Computed values

compound, space group, case, method, remark, result, experimental value
TaWSe4, Pm, -, r2SCAN+rVV10, -, Pugh ratio (K/G) 1.44; speed of sound (longitudinal) 3.31 km/s; shear-wave speed cs 1.98 km/s; average elastic wave velocity vm 2.19 km/s; ΘD 236 K; minimum lattice contribution to the thermal conductivity 0.53 W/m·K, -
trigonal SrMg2As2(0001)/orthorhombic Te2SO7(110), -, -, r2SCAN+rVV10, -, W_sep 0.956 J m⁻²; shortest nearest-neighbour distance across the interface 1.94 Å; interface dipole Δ -1.44 eV, -
SnAu6Cu, C2/m, -, r2SCAN meta-GGA, -, 3d-projected electron count per Cu site in the occupied bands 9.8; centroid of the occupied Cu 3d PDOS (EF = 0) -2.75 eV; 5d-projected electron count per Au site in the occupied bands 9.7; centroid of the occupied Au 5d PDOS (EF = 0) -4.51 eV; 5s-projected electron count per Sn site in the occupied bands 1.7; centroid of the occupied Sn 5s PDOS (EF = 0) -7.34 eV, -
Tl2MoNaF6, Fm-3m, "+2% equibiaxial strain in (111), other strain components zero", r2SCAN+rVV10, -, net magnetic moment μ 0.30 μB/atom, -
HfInSr2O6, P21/c, -, r2SCAN meta-GGA, -, stiffness coefficient c11 208 GPa; stiffness coefficient c12 115 GPa; stiffness coefficient c13 95.8 GPa; stiffness coefficient c22 205 GPa; stiffness coefficient c23 84.6 GPa; stiffness coefficient c33 231 GPa, -
Pb3SeS2, C2/c, -, HSE06 hybrid DFT, -, calculated E_gap 0.77 eV, -
Ag15Pd, P-6m2, "neutral point defect Ag_i, calculated in a cell of 32 atoms", DFT (PBEsol), -, DOS within ~0.4 eV of EF 0.294 states/eV per atom, -
In4As3Bi, Amm2, -, PET-MAD-S 1.6 (machine-learned potential), without LO-TO splitting, highest-frequency Γ mode without LO–TO splitting 210 1/cm, -
Li3NpV2S6, C2/m, -, r2SCAN meta-GGA, -, net magnetic moment μ 0.00 μB/atom, -
CrIr3, P63/mmc, "(0001) surface, 8.5 Å film", r2SCAN meta-GGA, -, spin polarization around the Fermi energy 24.54 %; largest atomic spin magnetic moment 3.005 μB, -
In3CuPt2La3, P-62m, -, SevenNet-l3i5 (machine-learned potential), -, bulk modulus B0 78 GPa, -
AlNi6Ge, P4/mmm, -, r2SCAN meta-GGA, -, Ni-3d N(EF) per eV per Ni atom 0.80; Al-3p N(EF) per eV per Al atom 0.051; Ge-4s N(EF) per eV per Ge atom 0.011; Ge-4p N(EF) per eV per Ge atom 0.10, -
NpLiKF6, P-31c, -, r2SCAN meta-GGA, -, energy above the convex hull 86 meV/atom; cohesive energy (E_coh) 4.92 eV/atom; crystallographic density Dx 4.30 g/cm3; E_form (SOC) -3.584 eV/atom, -
IrBi6O12, R-3, -, r2SCAN meta-GGA, the magnetic order is undecided, largest atomic magnetic moment 1.01 μB; magnetization 0.00 T, -
ZnCdMg2O4, I-42m, point defect V_Mg, r2SCAN with HSE06 band edges, -, no. of unpaired electrons for defect charge +2 2; no. of unpaired electrons for defect charge -1 1; no. of unpaired electrons for defect charge -2 0.00, -
ordered Hf0.25Ti0.75N, Pm-3m, -, "Eliashberg theory (on r2SCAN's linear response, with PBEsol's spin-orbit correction)", -, "superconducting coherence length in the clean limit 37 nm; λ⟨ω²⟩ (r2SCAN, with any SOC correction) 1137 meV²; logarithmic average phonon frequency ω_log in r2SCAN, including any spin-orbit correction 27.5 meV", -
NbGeAs, P4/nmm, "gap: HSE06, wavelength: 365, period: 100, width: 30, height: 200", "r2SCAN, with independent particles", -, n_film(365 nm) 4.24; extinction coefficient k of the film at 365 nm 2.85, -
pyrite-type RhSe2, -, -, r2SCAN+rVV10, -, V/N 18.2 Å3/atom, volume 17.84 Å³/atom (diffraction)
Ag2CdPt, P-6m2, -, DFT (PBEsol), doubtful, ab-plane electron-phonon resistivity at 300 K 4.724 μΩ·cm; electron-phonon coupling constant λ 0.235, -
Cs2GaTiI6, Immm, -, r2SCAN+U+rVV10, -, effective mass of electrons along the crystallographic a axis 1.4 mₑ; electron effective mass along the b axis 10 mₑ; me* along c 13 mₑ, -
La6Mg5In, Cmmm, -, r2SCAN meta-GGA, -, real part ε1 of the complex permittivity for 633 nm light -6.7; ε″(633 nm) 19, -
Pb4SeS2, C2/m, -, DFT-LDA, doubtful: it includes the strain energy of another functional's geometry, ΔHf -0.47 eV/atom, -
CePtIn2, Cmcm, -, r2SCAN meta-GGA, doubtful: the cell isn't fully relaxed, V/N 23.0 Å3/atom, -
CaAuAs, P63/mmc, at 300 K, r2SCAN meta-GGA, "metallic, and in good metals electrons carry most of the heat; the lattice part leaves out scattering by electrons, so may be too high", lattice thermal conductivity κL of an individual 100 nm crystallite along the a axis 1.5 W/m·K; grain-interior phonon thermal conductivity parallel to b at 100 nm grain size 1.5 W/m·K; intragranular κ_lat along the c axis (grain size 100 nm) 0.81 W/m·K, -